Calculated properties

Q: What does DFT (r2SCAN) give for HfZr$_2$N$_3$ [I4/mmm]?
A: The density ρ is 9.36 g/cm^3, the atomisation energy per atom is 7.28 eV per atom and the density of states at the Fermi energy is 0.31 per eV per atom.

Task: estimate the PBEsol+D3(BJ) result for BaI2 [P-3m1].
Answer: average volume per atom 46.8 A^3/atom
As measured, BaI2 (Pnma) has a volume of 42.18 Å³/atom (diffraction).

Task: estimate the DFT (r2SCAN) result for BaMo$_3$S$_3$ [P6$_3$/m].
Answer: formation energy per atom -1.08 eV per atom

Q: What does DFT (r2SCAN) give for LaBO3 [Pnma] (temperature: 300, grain: 20)?
A: The maximum directional lattice thermal conductivity at 300 K from the Boltzmann transport equation with r2SCAN is 4.35 W/m-K, the direction-averaged phonon thermal conductivity of the isotopically pure crystal at 300 K from the Boltzmann transport equation with r2SCAN is 4.55 W/m-K, the proportion of heat-carrying phonon scattering due to four-phonon interactions in an r2SCAN BTE calculation at 300 K is 6 % and the phonon mean free path at which the normalized cumulative κ$_L$ reaches 0.5 (BTE with r2SCAN, T = 300 K) is 17.0 nm.

Q: What does HSE06 defect energies in mass action give for tantalum-doped MoSe$_2$ containing 40 mol% MoS$_2$, with a dopant concentration of 10^20.7 cm⁻³, after growth in 10^−4 bar of hydrogen at 1100 °C and anion share 0.3 followed by annealing at 675 °C (remark: hydrogen from H2 or its compound with the anion, whichever gives it the lower chemical potential)?
A: The log10 hole carrier concentration (cm-3) is 20.70, the log₁₀ of the solubility C$_{sol}$ in cm⁻³ is 20.88 and the thermodynamic supersaturation is -0.130 eV.

Task: estimate the PBE+D4 result for the (110) surface of B2 KCl [Pm-3m] (10.9 Å film).
Answer: valence band maximum below the vacuum level 5.44 eV
Experimentally, KCl (Fm-3m) has a surface ionisation energy of 8.72 eV (photoelectric threshold).

Q: What does DFT (r2SCAN) give for CaAuCd$_2$ [Cmcm]?
A: The net spin moment is 0.00 μB/atom.

Task: estimate the DFT (PBEsol) result for rhombohedral Al$_4$C$_3$ [R$\bar{3}$m].
Answer: average volume per atom 11.5 A^3/atom
Measurements on it find a volume of 11.42 Å³/atom (diffraction).